First-principles data

Formula	Space group	Case	Theory	Longitudinal sound speed in the polycrystalline material [km/s]	Isotropic aggregate V_S [km/s]	Debye temperature derived from elastic moduli [K]	experiment
NaHSe	Ama2	-	rev-vdW-DF2	2.466	1.277	150.6	-
Ag7Ge (silver germanide)	Fm-3m, cubic	in the Pd7Ge lattice	PET-OMAD-S (machine-learned potential)	4.984	2.143	295.7	-
L11 AgSbTe2	-	-	AM05	3.575	1.784	198.3	AgSbTe2 (alloy, Fm-3m): longitudinal speed of sound = 2.758 km/s (97% dense, ultrasonic pulse-echo), transverse speed of sound = 1.629 km/s (97% dense, ultrasonic pulse-echo)
Ru4Co2PdNi intermetallic	Amm2, orthorhombic	-	DFT-r2SCAN	5.978	3.177	452.2	-
SnNi3S4 (tin nickel sulfide)	P-43m, cubic	-	PET-OMat-S (machine-learned potential)	3.601	1.872	240.0	-
Li2Ta3Nb3O16 (lithium tantalum niobium oxide)	C2, monoclinic	-	DFT-PBEsol	5.347	3.028	445.2	-
MgScPdNi intermetallic	F-43m, cubic	-	PET-OMat-S (machine-learned potential)	4.884	2.285	303.0	-
Sc3In3SnGe2Al3	P-1, triclinic	-	DFT-PBEsol	4.683	2.524	311.5	-
GeSi9	Imm2, orthorhombic	-	DFT-r2SCAN	8.367	5.067	610.8	-
Ta3W5 intermetallic	Im-3m, cubic	-	PET-MAD-S 1.6 (machine-learned potential)	4.094	2.116	276.4	-